Simulation summary

With DFT-HSE06, we obtain for cesium hexachlorozirconate in P-3m1 (+1.5% strain along the [1-100] axis, no transverse cell relaxation) a calculated smallest direct gap of 5.073 eV, an energy relative to the unstrained cell of 0.505 meV/atom and a uniaxial stress, positive in tension of 0.318 GPa. As measured, Cs2ZrCl6 (Fm-3m) has an optical gap of 4.77 eV (nanostructure, UV-visible absorption onset). With sX-LDA, we obtain for a (010)-oriented surface of Ga2InP2Sb in Cm (4.1 Å thick film) a calculated smallest direct gap of 2.105 eV. With r2SCANh, we obtain for Ag2CuTaTe4 in P-42m (at 6 GPa) a calculated smallest direct gap of 2.004 eV. Calculations on orthorhombic silicon disulfide with DD-PBE0 yield a calculated smallest direct gap of 4.905 eV.